Calculated properties

At the DFT-r2SCAN level, tetragonal IrO₂ in P4₂/mnm, No. 136 shows a C_p(300 K) of 53.1 J/(mol K), a gravimetric heat capacity (T = 300 K) of 0.237 J/g·K and an electronic contribution to the heat capacity of 0.9 J/(mol K). In the lab, it shows a heat capacity of 57.3 J/(mol K) (298 K).

According to DFT-r2SCAN, damiaoite (PtIn₂) has a C_p(300 K) of 75.3 J/(mol K), a gravimetric heat capacity (T = 300 K) of 0.177 J/g·K and an electronic contribution to the heat capacity of 0.9 J/(mol K).

At the DFT-r2SCAN level, rhombohedral CoNi₄ in R3̄m, No. 166 shows a C_p(300 K) of 121.0 J/(mol K), a gravimetric heat capacity (T = 300 K) of 0.412 J/g·K and an electronic contribution to the heat capacity of 4.0 J/(mol K).

At the DFT-r2SCAN level, stannite-type Cu₂ZnGeSe₄ shows a C_p(300 K) of 192.0 J/(mol K) and a gravimetric heat capacity (T = 300 K) of 0.330 J/g·K.

At the DFT-r2SCAN level, A15 Nb₃Te shows a C_p(300 K) of 97.2 J/(mol K), a gravimetric heat capacity (T = 300 K) of 0.239 J/g·K and an electronic contribution to the heat capacity of 1.6 J/(mol K).

According to DFT-r2SCAN, tetragonal Cr₅B₃ in I4/mcm, No. 140 has a C_p(300 K) of 152.8 J/(mol K), a gravimetric heat capacity (T = 300 K) of 0.524 J/g·K and an electronic contribution to the heat capacity of 4.0 J/(mol K).

At the DFT-r2SCAN level, FeSi-type MnSi shows a C_p(300 K) of 44.2 J/(mol K), a gravimetric heat capacity (T = 300 K) of 0.531 J/g·K and an electronic contribution to the heat capacity of 0.4 J/(mol K). When MnSi (P213) is measured, the heat capacity is 45.93 J/(mol K) (298.15 K).

According to DFT-r2SCAN, ZrNi4Zn in F-43m has a C_p(300 K) of 144.0 J/(mol K), a gravimetric heat capacity (T = 300 K) of 0.368 J/g·K and an electronic contribution to the heat capacity of 2.4 J/(mol K).

At the DFT-r2SCAN level, monoclinic Ti₄GeSi₃ in P2₁/m, No. 11 shows a C_p(300 K) of 175.2 J/(mol K), a gravimetric heat capacity (T = 300 K) of 0.504 J/g·K and an electronic contribution to the heat capacity of 1.6 J/(mol K).

At the DFT-r2SCAN level, cubic PdP₃ in Im3̄, No. 204 shows a C_p(300 K) of 88.4 J/(mol K), a gravimetric heat capacity (T = 300 K) of 0.443 J/g·K and an electronic contribution to the heat capacity of 1.2 J/(mol K).

According to DFT-r2SCAN, Cr₂AlC MAX phase has a C_p(300 K) of 80.0 J/(mol K), a gravimetric heat capacity (T = 300 K) of 0.560 J/g·K and an electronic contribution to the heat capacity of 1.2 J/(mol K). Experiment gives it a heat capacity of 84 J/(mol K) (ceramic, 298 K).

At the DFT-r2SCAN level, cubic Mg₄Ir₇As₆ in Im3̄m, No. 229 shows a C_p(300 K) of 411 J/(mol K), a gravimetric heat capacity (T = 300 K) of 0.217 J/g·K and an electronic contribution to the heat capacity of 3 J/(mol K).

At the DFT-r2SCAN level, D022 TiAl₃ in I4/mmm, No. 139 shows a C_p(300 K) of 89.6 J/(mol K), a gravimetric heat capacity (T = 300 K) of 0.694 J/g·K and an electronic contribution to the heat capacity of 1.2 J/(mol K). In the lab, it shows a heat capacity of 90.48 J/(mol K) (powder, 298.15 K, adiabatic calorimetry).

According to DFT-r2SCAN, tetragonal Mo₅Si₃ in I4/mcm, No. 140 has a C_p(300 K) of 180.8 J/(mol K), a gravimetric heat capacity (T = 300 K) of 0.321 J/g·K and an electronic contribution to the heat capacity of 3.2 J/(mol K). Measurements on it find a heat capacity of 43.095 cal/(mol K) (298 K).

At the DFT-r2SCAN level, tetragonal LaIrIn₅ in P4/mmm, No. 123 shows a C_p(300 K) of 175.0 J/(mol K), a gravimetric heat capacity (T = 300 K) of 0.194 J/g·K and an electronic contribution to the heat capacity of 1.4 J/(mol K).

According to DFT-r2SCAN, orthorhombic Cu₂GeS₃ in Imm2, No. 44 has a C_p(300 K) of 138.0 J/(mol K), a gravimetric heat capacity (T = 300 K) of 0.467 J/g·K and an electronic contribution to the heat capacity of 0.6 J/(mol K). As measured, Cu2GeS3 (high-temperature, F-43m) has a heat capacity of 151 J/(mol K) (300 K).